First-principles data

With r2SCAN+SOC, we obtain for K3Ca(CO3)(PO4) (P21/m) a VB spin splitting of 0.00 meV, a spin-splitting parameter α of the valence band of 0.00 eV Å, a conduction band spin-splitting energy of 0.00 meV and a spin-splitting parameter α of the conduction band of 0.00 eV Å.
Calculations on a dilute solid solution of manganese in EuCdPb (P63mc) with r2SCAN (remark: it replaces Cd) yield a ΔH_sol at saturation of 0.27 eV, a change in volume on solute incorporation of -7.0 Å³ per solute atom and an impurity magnetic moment of -4.3 Bohr magnetons.
Calculations on β-MoSi2 (P6222) with r2SCAN (remark: signs depend on the cell's orientation) yield a piezoelectric charge constant (d14) of -3.8 pC/N.
Calculations on Ag3InCl8 (C2/m) with r2SCAN+rVV10 yield a 4d orbital population per Ag atom (occupied states) of 9.6, an occupied Ag 4d band centre relative to EF of -3.03 eV, a 5s orbital population per In atom (occupied states) of 0.8, an occupied In 5s band centre relative to EF of -7.30 eV, a 5p orbital population per In atom (occupied states) of 1.4 and a 3p orbital population per Cl atom (occupied states) of 5.4.
Calculations on Hf4C2SbP (P-6m2) with r2SCAN yield an absorption cross section per unit volume of a small sphere in water from 400 to 700 nm of 18 μm²/μm³ and an absorption cross section per unit volume of a small sphere in water from 700 to 1350 nm of 4.7 μm²/μm³.
Calculations on Mg6VH16 (Fm-3m) with r2SCAN yield a 3d orbital population per V atom (occupied states) of 4.0, an occupied V 3d band centre relative to EF of -2.48 eV, a 1s orbital population per H atom (occupied states) of 1.5 and an occupied H 1s band centre relative to EF of -4.41 eV.
With r2SCAN+rVV10, we obtain for the monoclinic Al2O3(100)/chalcopyrite CuAlTe2(103) interface a W_sep of 0.35 J/m2, a smallest cross-interface atomic separation of 1.87 Å and an interfacial dipole of -1.07 eV.
With r2SCAN, we obtain for wurtzite-stannite Cu2HgGeS4 (Pmn21) a per-axis u_rms of Hg at T = 0 K of 4.3 pm and a per-axis u_rms of Hg at T = 300 K of 14.1 pm.
Calculations on LiIn2GeSb (R3m) with r2SCAN+rVV10 yield a bulk modulus B of 48 GPa.
With r2SCAN, we obtain for Ba8MgCr2TiRu4O24 (P4/mmm) a magnetization allowing for noncollinear spins of 0.10 T and a net magnetisation per magnetic atom with non-collinear spins allowed of 0.73 Bohr magnetons.
With PBEsol, we obtain for CsAuZnSe2 (Cmme) (+2.25% shear strain between [001] and [100]) an ε(0) of 11.0.
Experimentally, K2Mg(CO3)2 (R-3m) has a bulk modulus of 57 GPa (single crystal, synchrotron single-crystal XRD in a diamond-anvil cell). Calculations on K2Mg(CO3)2 (R-3m) with vdW-DF3-opt2, Reuss's bound, as under hydrostatic pressure yield a bulk modulus B of 56 GPa.
Calculations on Ba4Pt2In3 (C2/m) with r2SCAN yield a free-carrier plasma energy without interband screening of 2.47 eV, a smallest principal Drude plasma energy ħω_p of 1.87 eV, a ħω of the lowest plasmon of 9.24 eV, a plasmonic figure of merit −ε′/ε″ at 633 nm of 0.35, a fraction of incident sunlight absorbed by an opaque specimen of 45 % and a T_lum (film thickness 10 nm) of 41 %.
Calculations on TmCrTeO6 (P-31c) (for T = 300 K) with r2SCAN+U yield a cutoff frequency for 50% of the phonon heat transport of 70 cm^-1 and a cutoff frequency for 90% of the phonon heat transport of 203 cm^-1.
With PBEsol, we obtain for In4GaAs5 (I-4) (keeping the In4GaP5 lattice) a lowest optical-branch frequency at the BZ center (negative for an imaginary mode) of 52.70 cm^-1.
Calculations on Tl3InU2Se6 (C2/m) with r2SCAN+rVV10 yield a DOS at the Fermi level of 0.28 per eV per atom.